## Ga₅P₃As₂ (Imm2)
GGA-PBEsol results
formation energy from the elements: -0.36 eV per atom

## Ba8Sn4S15 (Pca21)
r2SCAN+D3 results
formation energy from the elements: -1.75 eV per atom

## ScBi₃Se₄Cl₄ (Cm)
r2SCAN+D3(BJ) results
formation energy from the elements: -1.14 eV per atom

## Li₆TlNbO₆ (R3̄m)
r²SCAN results
formation energy from the elements: -2.19 eV per atom

## SrLaAg₂Sb₂ (P3̄m1)
r²SCAN results
formation energy from the elements: -0.87 eV per atom

## FeCo₃Pt (P2₁/m)
r²SCAN results
formation energy from the elements: -0.07 eV per atom

## C₁₁H₉F₂N₃O (P1̄)
r2SCAN+rVV10 results
formation energy from the elements: -0.23 eV per atom

## Mg5In4 (P63/mcm)
r²SCAN results
formation energy from the elements: -0.08 eV per atom

## Ti3Cu4 (I4/mmm)
SevenNet-l3i5 (machine-learned potential) results
formation energy from the elements: -0.15 eV per atom
experimental value: formation enthalpy -68 kJ/mol (calorimetry)

## Ba₂SrO₃ (Immm)
r²SCAN results
formation energy from the elements: -2.82 eV per atom

## Ca2MgTe3 (P-3m1)
GGA-PBEsol results
formation energy from the elements: -1.36 eV per atom

## ErYCu₂O₂S₂ (P4mm)
r²SCAN results
formation energy from the elements: -2.26 eV per atom